| Element | Ionization energy (kJ/mol) |
|---|---|
| aluminum | 578 |
| silicon | 787 |
| phosphorus | 1012 |
| sulfur | 1000 |